First-principles data

Compound, Symmetry, Case, Functional, Remark, Result, experiment
Ti3IrSi4, Pm, "germanium substitutional on silicon (GeSi) (site 2 of 4), Ge doping level: 12.5%", DFT-PBEsol, "doubtful: the average over energy may be far from the value at the Fermi level itself, and can even change the other way", mean density of states in a window of roughly ±0.4 eV centred on EF 0.562 states/eV per atom, -
Nb, Im-3m, -, DFT-PBE, doubtful, mean density of states in a window of roughly ±0.4 eV centred on EF 1.409 states/eV per atom, -
Al, Fm-3m, -, DFT (LDA), -, mean density of states in a window of roughly ±0.4 eV centred on EF 0.414 states/eV per atom, -
Al2Mo, P4/mmm, -, DFT (LDA), -, mean density of states in a window of roughly ±0.4 eV centred on EF 0.449 states/eV per atom, -
CoS2, Pa-3, at 4.5 GPa, DFT-PBE, -, mean density of states in a window of roughly ±0.4 eV centred on EF 0.744 states/eV per atom, -
VNbO4, P-42_1m, "neutral hydrogen interstitial defect (H(i)), calculated in a cell of 24 atoms", RPBE, -, mean density of states in a window of roughly ±0.4 eV centred on EF 0.344 states/eV per atom; spin polarization ratio near the Fermi energy 74.97 %; total spin magnetic moment of the cell 8.996 Bohr magnetons; maximum local spin moment 1.809 Bohr magnetons, -
TiMoAg2Al4, P4/mmm, -, DFT-PBE, -, mean density of states in a window of roughly ±0.4 eV centred on EF 0.607 states/eV per atom; spin polarization ratio near the Fermi energy 16.27 %; maximum local spin moment 1.108 Bohr magnetons, -
face-centered cubic La, -, -, DFT-PBE, -, mean density of states in a window of roughly ±0.4 eV centred on EF 1.730 states/eV per atom, -
Mo, Im-3m, -, DFT-PBEsol, -, mean density of states in a window of roughly ±0.4 eV centred on EF 0.647 states/eV per atom; polarization-averaged intraband plasma energy 8.844 eV; ρ0λ averaged over transport directions 5.858 10⁻¹⁶ Ω m², "plasma energy = 5.78 eV (from infrared Drude fit, optical); Mo (Im-3m): product of resistivity and mean free path = 6.2 10⁻¹⁶ Ω m² (film, 295 K, by Fuchs' model, Fuchs-Sondheimer fit of resistivity against thickness)"
hcp Zn, -, -, DFT-PBEsol, -, mean density of states in a window of roughly ±0.4 eV centred on EF 0.208 states/eV per atom; polarization-averaged intraband plasma energy 9.307 eV; in-plane Drude plasma frequency 8.622 eV; Drude ħω_p (c-axis component) 10.54 eV; ρ0λ averaged over transport directions 9.005 10⁻¹⁶ Ω m²; ρλ figure of merit for basal-plane transport 10.10 10⁻¹⁶ Ω m², plasma energy = 10 eV
W2AlGaB2, C2, -, r2SCAN+SOC, -, mean density of states in a window of roughly ±0.4 eV centred on EF 0.193 states/eV per atom, -
B1 AlP, -, -, DFT-PBE, -, mean density of states in a window of roughly ±0.4 eV centred on EF 0.312 states/eV per atom, -
SrGa4, I4/mmm, "cadmium substitutional on gallium (CdGa) (4-fold site), Cd doping level: 12.5%", DFT-PBE, -, mean density of states in a window of roughly ±0.4 eV centred on EF 0.295 states/eV per atom, -
AlB2-type TiB2, P6/mmm, -, DFT-PBE, -, mean density of states in a window of roughly ±0.4 eV centred on EF 0.135 states/eV per atom, -
MgPbSe2, P4/mmm, -, DFT (LDA), -, mean density of states in a window of roughly ±0.4 eV centred on EF 0.057 states/eV per atom; PbSe–MgSe mixing energy (Fm-3m endmembers as reference) 123.4 meV atom⁻¹, -
Ba2SnGeO6, P4/mmm, "SL with (m, n) = (2, 2)", DFT-PBEsol, doubtful, mean density of states in a window of roughly ±0.4 eV centred on EF 0.028 states/eV per atom, -
Pd2Te2SeS, P3m1, -, r2SCAN+rVV10, -, mean density of states in a window of roughly ±0.4 eV centred on EF 0.436 states/eV per atom, -
Mn2CoNi, Pmmm, -, PW91, -, mean density of states in a window of roughly ±0.4 eV centred on EF 1.492 states/eV per atom, -
NaF2, -, nanosheet, MS2, doubtful, mean density of states in a window of roughly ±0.4 eV centred on EF 0.205 states/eV per atom, -
rock-salt HfC, -, -, PW91, -, mean density of states in a window of roughly ±0.4 eV centred on EF 0.148 states/eV per atom; polarization-averaged intraband plasma energy 3.513 eV; ρ0λ averaged over transport directions 27.64 10⁻¹⁶ Ω m², -
Nb3V, Fm-3m, -, BLYP, -, mean density of states in a window of roughly ±0.4 eV centred on EF 1.552 states/eV per atom; alloy formation energy referenced to the Im-3m phases of vanadium and niobium 46.88 meV atom⁻¹, -
Mn2NiAuSb2, R3m, "neutral Sb-on-Au antisite, 24-atom cell", DFT (LDA), -, mean density of states in a window of roughly ±0.4 eV centred on EF 0.513 states/eV per atom; spin polarization ratio near the Fermi energy -13.46 %; total spin magnetic moment of the cell 32.48 Bohr magnetons; maximum local spin moment 3.827 Bohr magnetons, -
TaNbAl6, Cmmm, -, DFT-PBEsol, -, mean density of states in a window of roughly ±0.4 eV centred on EF 0.169 states/eV per atom; shear modulus (VRH average) 110.4 GPa; Young's modulus (Voigt–Reuss–Hill average) 261.1 GPa; largest normal-mode wavenumber at the simulation cell's Brillouin-zone center 397.2 cm⁻¹; TaAl3–NbAl3 mixing energy (I4/mmm endmembers as reference) -0.969 meV atom⁻¹; polycrystalline Poisson's ratio ν (Hill average) 0.182, -
IrPt, P4/mmm, -, DFT-PBEsol, -, mean density of states in a window of roughly ±0.4 eV centred on EF 1.298 states/eV per atom; shear modulus (VRH average) 141.8 GPa; Young's modulus (Voigt–Reuss–Hill average) 373.2 GPa; largest normal-mode wavenumber at the simulation cell's Brillouin-zone center 197.7 cm⁻¹; alloy formation energy referenced to the Fm-3m phases of platinum and iridium 109.1 meV atom⁻¹; polycrystalline Poisson's ratio ν (Hill average) 0.316, -
L12 Pt3Sn, -, -, revTPSS, -, mean density of states in a window of roughly ±0.4 eV centred on EF 0.334 states/eV per atom, -
Sn2Ge3Si7, P3m1, "P substituting for Si (site 6 of 7), 14.3% P", DFT-PBEsol, -, mean density of states in a window of roughly ±0.4 eV centred on EF 0.189 states/eV per atom, -
AgAu, P4/mmm, -, DFT-PBEsol, -, mean density of states in a window of roughly ±0.4 eV centred on EF 0.262 states/eV per atom; shear modulus (VRH average) 35.02 GPa; Young's modulus (Voigt–Reuss–Hill average) 97.35 GPa; largest normal-mode wavenumber at the simulation cell's Brillouin-zone center 169.4 cm⁻¹; alloy formation energy referenced to the Fm-3m phases of gold and silver -62.97 meV atom⁻¹; polycrystalline Poisson's ratio ν (Hill average) 0.390, -
Li, Im-3m, started as bcc, DFT-PBE, -, mean density of states in a window of roughly ±0.4 eV centred on EF 0.482 states/eV per atom; polarization-averaged intraband plasma energy 6.712 eV; ρ0λ averaged over transport directions 9.453 10⁻¹⁶ Ω m², plasma energy = 6.4 eV (Drude fit to optical data)
TaW3Se5Te3, Pm, uniaxial strain ∥ [100]: -0.75%, PBE+D3(BJ), doubtful, mean density of states in a window of roughly ±0.4 eV centred on EF 0.298 states/eV per atom, -
Sc6C5N, C2/m, -, DFT-r2SCAN, -, mean density of states in a window of roughly ±0.4 eV centred on EF 0.589 states/eV per atom, -
AgGaSeTe, P3m1, -, DFT-PBE, -, mean density of states in a window of roughly ±0.4 eV centred on EF 0.367 states/eV per atom, -
NbSiC2, P-4m2, -, DFT-PBEsol, doubtful, mean density of states in a window of roughly ±0.4 eV centred on EF 0.570 states/eV per atom, -